Computed values

1. Cu2In2O5(001) surface (#33), terminated by O over In: DFT-r2SCAN mean surface excess energy per unit area 1.26 J m-2, mean tensile surface stress averaged over in-plane directions 0.7 N/m
2. AgPS (#60): DFT-r2SCAN elastic shear modulus 14 GPa, Young's modulus (Y) 39 GPa
3. CoFeAlO4 (#91): r2SCAN+U root-mean-square displacement of Co along one axis at 0 K 0.039 angstrom, root-mean-square displacement of Fe along one axis at 0 K 0.038 angstrom, root-mean-square displacement of Al along one axis at 0 K 0.043 angstrom, root-mean-square displacement of O along one axis at 0 K 0.050 angstrom
4. C10H8N2Te2 (#14): MS0 (remark: doubtful) harmonic average of the effective mass of holes over crystal directions 1.586 mₑ
5. NaUF5 (#14): r2SCAN+U E_above_hull 117 meV/atom, mass per unit volume 4.39 g cm⁻³ [lab value: NaUF5 (rhombohedral, R-3): density 5.81 g/cm³ (X-ray diffraction)]
6. Y2Au3Zn2 (Cmcm): DFT-r2SCAN partial DOS of Y 4d states at EF per eV and Y atom 0.94, partial DOS of Au 5d states at EF per eV and Au atom 0.054, partial DOS of Zn 3d states at EF per eV and Zn atom 0.007
7. Mn2IrCo2PdAl2 (#74): SCAN+rVV10 net spin moment 1.18 Bohr magnetons per atom
8. Na4OBr2 (#139): DFT-r2SCAN bulk modulus 28 GPa
9. K2Cd(SeO3)2 (#166): DFT-HSE06 calculated minimum vertical gap between the valence and conduction bands 5.68 eV, bandgap calculated with spin–orbit coupling (SOC) 5.47 eV [lab value: band gap 4.77 eV (powder, UV-vis diffuse reflectance)]
10. BaZn2Si2O7(001) surface (#63), terminated by a half layer of Zn over 2 O: DFT-r2SCAN surface energy σ 0.99 J m-2
11. Ba6Sr (#166): DFT-r2SCAN (remark: metallic, and in good metals electrons carry most of the heat) K/G 1.38, longitudinal speed of sound 2.29 km s⁻¹, transverse sound velocity 1.39 km s⁻¹, mean acoustic wave velocity 1.54 km s⁻¹, Debye temperature 114 K, minimum lattice contribution to the thermal conductivity 0.18 W m-1 K-1
12. NiRu3Ga4 (#47): DFT-r2SCAN bulk modulus 211 GPa
13. griceite (LiF): DFT-r2SCAN E_form -3.17 eV atom⁻¹ [lab value: formation enthalpy -147.45 kcal/mol, or -3.197 eV/atom (single crystal, 298.15 K)]
14. Ti3Nb3B4 (Amm2): DFT-r2SCAN net spin moment 0.05 Bohr magnetons per atom
15. Mg3RhGa (#59): DFT-r2SCAN unscreened free-carrier plasma energy ħω_p 5.59 eV, unscreened plasma energy (minimum over polarisation directions) 5.17 eV, lowest volume plasmon energy Ep 12.88 eV, localized surface plasmon resonance quality factor −ε1/ε2 at 633 nm 0.31, fraction of incident sunlight absorbed by an opaque specimen 35 %, visible transmittance T_vis at a film thickness of 10 nm 25 %
16. SrAl2S4 (I422): mTASK calculated E_gap 6.00 eV
17. CePtAl (#44): DFT-r2SCAN E_form -1.01 eV atom⁻¹
18. half-Heusler DyNiBi, vacancy on the Bi sublattice: r2SCAN with HSE06 band edges (remark: 4f levels left out) donor level (0/+) above Ev 0.04 eV, donor level (0/+) below Ec 0.27 eV
19. VMoIr6 (#187): DFT-r2SCAN absolute value of eQV_zz/h at the molybdenum nucleus 1.46 MHz, highest NQR transition frequency for Mo 0.437 MHz
20. a-Pb10Al6.6Bi4.6Te17.3O61.5: r2SCAN+rVV10 (remark: a learned potential made the glass) harmonic lattice specific heat CV at 100 K 0.162 J g⁻¹ K⁻¹, harmonic lattice specific heat CV at 150 K 0.215 J g⁻¹ K⁻¹, harmonic lattice specific heat CV at 200 K 0.255 J g⁻¹ K⁻¹, harmonic lattice specific heat CV at 250 K 0.285 J g⁻¹ K⁻¹, harmonic lattice specific heat CV at room temperature 0.307 J g⁻¹ K⁻¹, harmonic lattice specific heat CV at 400 K 0.335 J g⁻¹ K⁻¹
21. monolayer Mg(OH)2 stacked on monolayer WSSe: r2SCAN+rVV10 with HSE06 band edges conduction-band edge of Mg(OH)2 above that of WSSe 2.31 eV
22. rock-salt MgSe (#225), under 6 GPa pressure: DFT-HSE06 calculated E_gap 2.80 eV [lab value: MgSe (zinc blende, F-43m) at ambient pressure: band gap 4.05 eV (300 K)]
23. Rb2CaMgBr6 (#225): r2SCAN+rVV10 conduction-band effective mass 0.33 mₑ
24. Li2Sr4Cd3P6 (#63): DFT-r2SCAN hole eff. mass (a direction) 0.24 mₑ, mh* along b 0.86 mₑ, hole eff. mass (c direction) 4.8 mₑ
25. Cs2Mo7O22 (C2/c): DFT-r2SCAN elastic stiffness constant C11 29.0 GPa, elastic stiffness constant C12 16.3 GPa, elastic stiffness constant C13 20.5 GPa, elastic stiffness constant C22 79.4 GPa, elastic stiffness constant C23 12.0 GPa, elastic stiffness constant C33 49.0 GPa
26. ScZr2SiP2S12Cl (#2): r2SCAN+rVV10 mass per unit volume 2.82 g cm⁻³, E_hull (compound itself excluded from the hull) 34 meV/atom, atomisation energy per atom 4.63 eV atom⁻¹
27. a-Si20.2Ge8.2Al5.8O65.7: r2SCAN+rVV10 (remark: a learned potential made the glass) dens. 2.69 g cm⁻³
28. CaYAlSiO6 (Pc): DFT-r2SCAN elastic shear modulus 135 GPa, Young's modulus (Y) 337 GPa
29. Au12AgZn3 (P4/mmm), neutral Au vacancy (site 4 of 5), 32-atom cell, from the pure elements: DFT-PBEsol formation energy 0.65 eV
30. Tl2SnCd2Te4 (#12): PET-OMAD-S (machine-learned potential) minimum optical phonon frequency ω_min at the Γ point (imaginary modes negative) 30.29 cm⁻¹
31. TiMnCu4Ga2 (#123): DFT-r2SCAN net spin moment 0.51 Bohr magnetons per atom
32. melilite-type Er2Be2GeO7, calculated at 600 K: DFT-r2SCAN median mean free path Λ of thermal energy carriers 28 nm, median speed of heat-carrying phonons 3.3 km s⁻¹, κ-weighted median phonon relaxation time 6.9 ps